Li3P2Zr (space group P-3m1, #164) by DFT-PBEsol → V/N 13.9 Å^3/atom
HgLi2Sr2 (space group I4/mmm, #139) by DFT-r2SCAN → flat-surface solar absorptance 28 %, plasmonic figure of merit −ε′/ε″ at 633 nm 1.51, power reflection coefficient at 633 nm 71 %, visible light transmission (VLT) at 10 nm film thickness 60 %, variation of reflectance R with polarisation at 633 nm 2 points, plasma frequency anisotropy ωp,mid/ωp,max along the principal axes 1
CuP2U (space group I4/mmm, #139) by DFT-r2SCAN → net magnetic moment μ 0.57 Bohr magnetons per atom; vs measured: saturation moment per atom 0.245 μB (single crystal, magnetisation)
ICl3 (space group P-1) by r2SCAN+rVV10 → calculated density 3.28 g/cc, energy above the lowest-energy combination of other phases -80 meV/atom, cohesion energy 1.70 eV per atom; vs measured: density 3.202 g/cm³ (269 K)
FeLa3Sb6 (space group C2, #5) by DFT-r2SCAN → calculated density 6.76 g/cc, cohesion energy 4.06 eV per atom, D(EF) 0.337 per eV per atom
Co2Cs2O5 (space group R3m, #160) by r2SCAN+U → E_f -1.20 eV per atom
zinc-blende aluminium antimonide, at a pressure of 6 GPa by DFT (LDA) (remark: doubtful) → mean linear thermal expansivity at room temperature -0.118 10⁻⁶/K, Grüneisen parameter at room temperature -0.020; vs measured: AlSb (F-43m) at ambient pressure: Grüneisen parameter 0.6 (high-temperature value, thermal expansion); AlSb (zincblende, F-43m) at ambient pressure: linear thermal expansion coefficient 3.7 10⁻⁶/K (300 K)
CaMg3S4 (space group Pm-3m) by DFT-PBE → me* 0.34 m_e
corundum-type diindium trioxide, substitutional Si impurity at the In site (SiIn), 1 out of 12 by DFT-PBE → calculated width of the largest electronic gap close to EF 0.812 eV, calculated E_LUMO − E_HOMO 0.000 eV; vs measured: undoped In2O3 (corundum type, R-3c): band gap 3.0 eV (approximate)
PdPt3S4 (space group Pmmm, #47) by DFT-r2SCAN → V/N 18.7 Å^3/atom
Cr3F8 (space group Cmmm, #65) by r2SCAN+U → calculated band gap 2.27 eV
MgSe2Zn (space group R-3m, #166) by DFT-PBE → lowest ω_opt(Γ) (< 0 if imaginary) 39.05 cm^-1
AuNa3O (space group Pm-3m, #221) by r2SCAN+rVV10 → calculated density 5.10 g/cc, energy above the lowest-energy combination of other phases 52 meV/atom, cohesion energy 2.91 eV per atom
yttrium indate (space group R-3, #148) by DFT-HSE06 → calculated band gap 4.66 eV; vs measured: YInO3 (P63cm): band gap 3.8 eV (powder, diffuse reflectance edge)
scandium oxyiodide (space group C2/m, #12) by r2SCAN+rVV10 → V/N 22.3 Å^3/atom
CaAcRuIr3 (space group R3m) by PBEsol with the coupling to phonons → Sommerfeld constant γ 31.58 mJ/(mol K²)